Simulation summary

1. LiLuMg2Si2 (P-3m1, No. 164): a learned potential, quasi-harmonic to first order, at constant pressure, on a structure that the potential relaxed and DFT didn't constant-pressure heat capacity at 300 K from a machine-learning potential 137.4 J/(mol K)
2. GdK5O4 (Pmmn, No. 59): a learned potential, harmonic, on a structure that the potential relaxed and DFT didn't first phononic band gap edge ratio from a machine-learned interatomic potential (upper/lower, 1 when there is no gap) 1.24, ZPE (MLIP) 37.6 meV per atom, S_vib (298 K, MLIP) 317 J/(mol K)
3. As4Cd3Li2Si (P-42m, No. 111): PET-MAD, harmonic (on a structure that the potential relaxed and DFT didn't) first phononic band gap edge ratio from a machine-learned interatomic potential (upper/lower, 1 when there is no gap) 1.06, ZPE (MLIP) 34.9 meV per atom, S_vib (298 K, MLIP) 335 J/(mol K), constant-volume heat capacity CV at 298 K (MLIP, harmonic approximation) 229 J/(mol K)
4. Pb3STe2 (P-3m1): DFT-PBEsol wavenumber of the lowest-lying optical phonon at the Brillouin zone centre (negative if imaginary) 42.48 cm⁻¹, mean coefficient of linear thermal expansion at T = 300 K 19.69 ppm/°C, CTE perpendicular to c at 300 K 20.38 ppm/°C, linear thermal expansion coefficient parallel to the c axis at 300 K 18.32 ppm/°C, Gruneisen gamma at 300 K 2.179, constant-pressure heat capacity (Cp) at 300 K 153.00 J/(mol K)
5. chalcopyrite CuGaTe2 (I-42d, No. 122): DFT-PBEsol wavenumber of the lowest-lying optical phonon at the Brillouin zone centre (negative if imaginary) 55.04 cm⁻¹, mean coefficient of linear thermal expansion at T = 300 K 8.190 ppm/°C, Gruneisen gamma at 300 K 0.926, constant-pressure heat capacity (Cp) at 300 K 96.52 J/(mol K), third-law entropy at 298.15 K 161.08 J/(mol K) [expt.: linear thermal expansion coefficient = 6.9 10⁻⁶/K]
6. FeLiNi2O4 (I4/mmm, No. 139): harmonic phonons (r²SCAN+U, with PBEsol+U's Born charges) ratio of upper to lower edge of the lowest phonon band gap (r2SCAN+U, 1 if no gap) 1, zero-point vibrational energy (ZPVE) calculated with r2SCAN+U 63.9 meV per atom, S_vib (298 K, r2SCAN+U) 139.2 J/(mol K), r2SCAN+U harmonic constant-volume heat capacity at 298 K 156.8 J/(mol K)
7. AlAsBN (R3m, No. 160): PET-OMAD-S (machine-learned potential) third-law entropy at 298.15 K 57.48 J/(mol K)
8. As2Rb2Zr (Ibam, No. 72): a learned potential, harmonic, on a structure that the potential relaxed and DFT didn't first phononic band gap edge ratio from a machine-learned interatomic potential (upper/lower, 1 when there is no gap) 1.27, ZPE (MLIP) 21.3 meV per atom, S_vib (298 K, MLIP) 227.5 J/(mol K)
9. cubic GaN: PET-OMAD-S (machine-learned potential) mean coefficient of linear thermal expansion at T = 300 K 4.106 ppm/°C, Gruneisen gamma at 300 K 0.848, constant-pressure heat capacity (Cp) at 300 K 35.94 J/(mol K), third-law entropy at 298.15 K 33.54 J/(mol K) [expt.: GaN (P63mc): linear thermal expansion coefficient = 5.6 10⁻⁶/K, heat capacity = 36 J/(mol K), standard entropy = 36.5 J/(mol K) (powder, 298 K, heat-capacity calorimetry)]
10. BrF6NO2 (C2/m, No. 12): a learned potential, harmonic, on a structure that the potential relaxed and DFT didn't first phononic band gap edge ratio from a machine-learned interatomic potential (upper/lower, 1 when there is no gap) 1.05, ZPE (MLIP) 68.1 meV per atom, S_vib (298 K, MLIP) 281 J/(mol K)
11. B3Ca4LiO9 (Cc, No. 9): a learned potential, harmonic, on a structure that the potential relaxed and DFT didn't first phononic band gap edge ratio from a machine-learned interatomic potential (upper/lower, 1 when there is no gap) 1.03, ZPE (MLIP) 90.9 meV per atom, S_vib (298 K, MLIP) 277 J/(mol K)
12. half-Heusler MgPtSb (F-43m, No. 216): DFT-PBEsol wavenumber of the lowest-lying optical phonon at the Brillouin zone centre (negative if imaginary) 136.6 cm⁻¹, mean coefficient of linear thermal expansion at T = 300 K 11.37 ppm/°C, Gruneisen gamma at 300 K 1.818, constant-pressure heat capacity (Cp) at 300 K 73.05 J/(mol K), third-law entropy at 298.15 K 108.96 J/(mol K)
13. Al3Ba2Ge3H3Sr (R3, No. 146): DFT-PBEsol mean coefficient of linear thermal expansion at T = 300 K 12.99 ppm/°C, Gruneisen gamma at 300 K 1.184, constant-pressure heat capacity (Cp) at 300 K 229.6 J/(mol K), third-law entropy at 298.15 K 319.4 J/(mol K)
14. PrPd2Hg4Tl3 (I-4m2): a learned potential, quasi-harmonic to first order, at constant pressure, on a structure that the potential relaxed and DFT didn't constant-pressure heat capacity at 300 K from a machine-learning potential 255 J/(mol K)
15. L12 Pt3Sn (Pm-3m), at 12 GPa: PET-OMAD-S (machine-learned potential) wavenumber of the lowest-lying optical phonon at the Brillouin zone centre (negative if imaginary) 111.0 cm⁻¹, mean coefficient of linear thermal expansion at T = 300 K 10.15 ppm/°C, Gruneisen gamma at 300 K 3.208, constant-pressure heat capacity (Cp) at 300 K 99.20 J/(mol K), third-law entropy at 298.15 K 157.92 J/(mol K)
16. B1 OSr: DFT-PBEsol mean coefficient of linear thermal expansion at T = 300 K 12.79 ppm/°C, Gruneisen gamma at 300 K 1.639, constant-pressure heat capacity (Cp) at 300 K 45.74 J/(mol K), third-law entropy at 298.15 K 54.66 J/(mol K) [expt.: linear thermal expansion coefficient = 13.7 10⁻⁶/K (295 K, compiled room-temperature measurements), Grüneisen parameter = 1.68 (rock-salt, thermodynamic, from thermal expansion, compressibility and specific heat), heat capacity = 45 J/(mol K) (298 K), standard entropy = 54.4 J/(mol K) (298.15 K, evaluated compilation)]
17. A15 SiV3: DFT-PBEsol wavenumber of the lowest-lying optical phonon at the Brillouin zone centre (negative if imaginary) 91.88 cm⁻¹, mean coefficient of linear thermal expansion at T = 300 K 7.213 ppm/°C, Gruneisen gamma at 300 K 1.487, constant-pressure heat capacity (Cp) at 300 K 92.96 J/(mol K), third-law entropy at 298.15 K 97.12 J/(mol K) [expt.: linear thermal expansion coefficient = 8 10⁻⁶/K (A15, Cr3Si type), heat capacity = 90.52 J/(mol K) (298 K, about 98% pure), standard entropy = 101.46 J/(mol K) (298 K)]
18. O2Sc2Se (P-3m1, No. 164), temperature: 300: self-consistent phonons (a learned potential corrected by PBEsol, on DFT's structure as the potential relaxed it when warm) vibrational free energy at 300 K (SCPH, PBEsol-corrected ML potential) 26.4 meV per atom, vibrational entropy at 300 K (SCPH, PBEsol-corrected ML potential) 106.5 J/(mol K), dynamical stabilization temperature (SCPH, PBEsol-corrected potential) 0.0 K
19. As3MgRbRu4Si (I4/mmm, No. 139): PBEsol, quasi-harmonic to first order, at constant pressure PBEsol specific heat at constant pressure at 300 K 232 J/(mol K)
20. rhombohedral Sb: PET-OMAD-S (machine-learned potential) wavenumber of the lowest-lying optical phonon at the Brillouin zone centre (negative if imaginary) 92.06 cm⁻¹, mean coefficient of linear thermal expansion at T = 300 K 10.80 ppm/°C, Gruneisen gamma at 300 K 0.885, constant-pressure heat capacity (Cp) at 300 K 24.62 J/(mol K), third-law entropy at 298.15 K 45.14 J/(mol K) [expt.: linear thermal expansion coefficient = 10.8 10⁻⁶/K (273 to 373 K, mean linear), Grüneisen parameter = 0.95 (rhombohedral, 293 K), heat capacity = 25.6 J/(mol K) (mean specific heat), standard entropy = 45.7 J/(mol K) (298.15 K, evaluated compilation)]
21. Bi2ILuO4 (P4/mmm, No. 123): DFT-PBEsol wavenumber of the lowest-lying optical phonon at the Brillouin zone centre (negative if imaginary) 58.59 cm⁻¹, mean coefficient of linear thermal expansion at T = 300 K 13.60 ppm/°C, Gruneisen gamma at 300 K 1.381, constant-pressure heat capacity (Cp) at 300 K 175.44 J/(mol K), third-law entropy at 298.15 K 236.00 J/(mol K)
22. TiCu (Pnma): PET-OMAD-S (machine-learned potential) wavenumber of the lowest-lying optical phonon at the Brillouin zone centre (negative if imaginary) 35.58 cm⁻¹, mean coefficient of linear thermal expansion at T = 300 K 12.99 ppm/°C, Gruneisen gamma at 300 K 1.752, constant-pressure heat capacity (Cp) at 300 K 47.60 J/(mol K), third-law entropy at 298.15 K 62.92 J/(mol K)
23. B2Ru2Y (Fddd, No. 70): r²SCAN, quasi-harmonic to first order, at constant pressure, with the electrons' part, if any Cp(300 K) from r2SCAN 102.0 J/(mol K)
24. half-Heusler LiInSn (F-43m): PET-OMAD-S (machine-learned potential) wavenumber of the lowest-lying optical phonon at the Brillouin zone centre (negative if imaginary) 148.1 cm⁻¹, mean coefficient of linear thermal expansion at T = 300 K 20.88 ppm/°C, Gruneisen gamma at 300 K 1.507, constant-pressure heat capacity (Cp) at 300 K 73.35 J/(mol K), third-law entropy at 298.15 K 118.98 J/(mol K)